Compound; Space group; System; Theory; Result; experimental value
cubic tripotassium bismuthide; -; at p = 0.5 GPa; LDA; volume 34.9 Å³ per atom; K3Bi (P63/mmc) at ambient pressure: volume = 45.17 Å³/atom (diffraction)
Mg2ZrTiO6; R3; -; an optimally tuned hybrid with spin-orbit coupling; computed band gap 6.39 eV; -
NbMoS3; P21/m; -; r2SCAN; net magnetic moment 0.00 μB per atom; -
HfGe; Fm-3m; -; r2SCAN+rVV10; volume 19.7 Å³ per atom; -
CoNi2RhAl4; Pmmm; -; PBE; density of states within about 0.4 eV of the Fermi level 0.494 states/eV per atom; -
RbPt4Si3; P4/mmm; -; r2SCAN; formation energy -0.59 eV per atom; -
Ca in 20 nm of Ga17In19N36; -; -; VASP (PBE+U); "level above the valence edge 0.4944 eV; barrier to electron capture 0.246 eV; log10 of the SRH lifetime -6.73 s; log10 of the internal quantum efficiency at 10 A/cm² 1.74 %"; -
GaAl2PAs2; Cm; -; PBEsol; static dielectric constant 12.2; -